Calculated properties

At the r2SCAN level, KCuZnF6 [Imma] shows a volume per atom of 14.4 Å³ per atom.
At the r2SCAN level, tetragonal Y2SbTe [P4/mmm, tetragonal] shows a volume per atom of 29.5 Å³ per atom.
At the r2SCAN+U level, rhombohedral Zr3VF15 [R-3c, rhombohedral] shows a volume per atom of 12.0 Å³ per atom.
According to BEEF-vdW, monoclinic MoWCoNi2Si4 [C2, monoclinic] (at a pressure of 16 GPa) has a volume per atom of 13.2 Å³ per atom.
According to r2SCAN+U, triclinic SrMn2(PO4)2 [P-1, triclinic] has a volume per atom of 13.2 Å³ per atom.
At the PBEsol level, tetragonal K2MoCl4Br2 [I4/mmm, tetragonal] shows a volume per atom of 27.3 Å³ per atom.
At the PBEsol level, monoclinic CaCu2Sn2 [C2/m, monoclinic] shows a volume per atom of 20.7 Å³ per atom.
At the r2SCAN level, orthorhombic ScGaN2 [Pna21, orthorhombic] shows a volume per atom of 12.8 Å³ per atom.
At the r2SCAN level, tetragonal Cr3CoRh4 [I4/mmm, tetragonal] shows a volume per atom of 13.3 Å³ per atom.
According to r2SCAN+rVV10, NiAuSn2Bi4 [P21/m] has a volume per atom of 27.6 Å³ per atom.
According to WC, trigonal Zn2Hg4SSe5 [P3m1, trigonal] has a volume per atom of 26.2 Å³ per atom.
According to r2SCAN, orthorhombic KH2Te [Cmcm, orthorhombic] has a volume per atom of 23.6 Å³ per atom.
According to r2SCAN+rVV10, rhombohedral La2Cu5Zn12 [R-3m, rhombohedral] has a volume per atom of 15.4 Å³ per atom.
According to HSEsol, CdTe has a volume per atom of 34.0 Å³ per atom. Experimentally, it has a volume of 34.01 Å³/atom (diffraction).
According to PBEsol, Zr6Ag3Al2In [Cmmm] has a volume per atom of 19.3 Å³ per atom.
According to LDA, tetragonal GaAl2N3 [I4/mmm, tetragonal] (biaxial ε_∥ = -0.8%, (001) plane) has a volume per atom of 8.4 Å³ per atom.